Krypton has no positive atomic electron affinity: its atomic anion is unbound.